chalcopyrite CdGeAs2: theory against experiment

Highest zone-center phonon (calculated without LO-TO splitting): calculated: SevenNet-0 (machine-learned potential) 224.6 cm⁻¹; SevenNet-l3i5 (machine-learned potential) 230.5 cm⁻¹; SevenNet-l3i5+D3(BJ) (machine-learned potential) 242.9 cm⁻¹; MACE-MPA-0+D3(BJ) (machine-learned potential) 250.8 cm⁻¹; r2SCAN+rVV10 266 cm⁻¹; PET-OMat-S (machine-learned potential) 246.5 cm⁻¹; PET-OMAD-S (machine-learned potential) 255.7 cm⁻¹; LDA 263.6 cm⁻¹; optB88-vdW 239.6 cm⁻¹; r²SCAN 261.7 cm⁻¹; PET-MAD-S 1.6 (machine-learned potential) 259.1 cm⁻¹; SOGGA 263.5 cm⁻¹; MACE-MPA-0 (machine-learned potential) 231.7 cm⁻¹; PBEsol 258.2 cm⁻¹ | experiment: 274 cm⁻¹ (at room temperature, by Raman scattering, on a slice of an ingot); 273.7 cm⁻¹ (room-temperature micro-Raman)
Melting point: calculated: r²SCAN 950.9 K; PBEsol 692.1 K | experiment: 938 K (chalcopyrite); 700 °C, or 973 K (crystalline state); 943 K (tetragonal)
C44: calculated: OFR2 40.8 GPa; r²SCAN 42.1 GPa; PET-OMAD-S (machine-learned potential) 33.87 GPa; MS2 41.7 GPa; PBEsol 38.48 GPa; PBE0 44.5 GPa; PBE 35.64 GPa; LDA 41.56 GPa; revPBE+D3 37.8 GPa; B3LYP 39.3 GPa; revPBE 35.3 GPa; HSEsol 45.5 GPa; HSE06 43.5 GPa; RPBE 34.8 GPa | experiment: 42.1 GPa (chalcopyrite, single crystal, 290 K, ultrasonic wave velocity); 43.2 GPa (single crystal)
C13: calculated: RPBE 36 GPa; PBE0 49 GPa; MS2 48.9 GPa; PBE 41 GPa; optB86b-vdW 45.5 GPa; PBEsol 48.65 GPa; HSE06 48.1 GPa; r²SCAN 48.63 GPa; PET-OMAD-S (machine-learned potential) 46.72 GPa; PBE+D3 47.6 GPa; LDA 51.16 GPa; PET-MAD-S 1.6+D3(BJ) (machine-learned potential) 50.8 GPa; LAK 42.8 GPa; vdW-DF2 31.2 GPa | experiment: 59.6 GPa (single crystal); 59.7 GPa (chalcopyrite, single crystal, 290 K, ultrasonic wave velocity)
Poisson's ratio: calculated: r²SCAN 0.284; r2SCAN+rVV10 0.29; RPBE 0.267; PBEsol 0.296; vdW-DF-cx 0.298; SCAN 0.284; PBE+D3 0.298; r2SCAN+D3 0.29; HSE06 0.277; LDA 0.291; PET-OMAD-S (machine-learned potential) 0.306; PBE0 0.276; PBE 0.28; r2SCAN0 0.279 | experiment: 0.32; 0.315
Heat capacity at 300 K: calculated: PET-OMAD-S (machine-learned potential) 94.56 J/(K mol CdGeAs2); r2SCAN+rVV10 94.4 J/(K mol CdGeAs2); PBEsol 94.56 J/(K mol CdGeAs2) | experiment: 96 J/(mol K) (heat capacity)